The electron affinity of niobium is 0.92 eV.

The electron affinity of the tungsten atom is 0.82 eV.

The measured electron affinity of platinum is 2.13 eV.

The electron affinity of strontium is 0.052 eV.

Gallium has an electron affinity of 0.30 eV.

The electron affinity of the neodymium atom is 0.097 eV.

The element boron has an electron affinity of 0.28 eV.

What is the electron affinity of ytterbium? It is zero or negative, since the atom doesn't bind an extra electron.

What is the electron affinity of zinc? It is zero or negative, since the atom doesn't bind an extra electron.

The electron affinity of iron is 0.15 eV.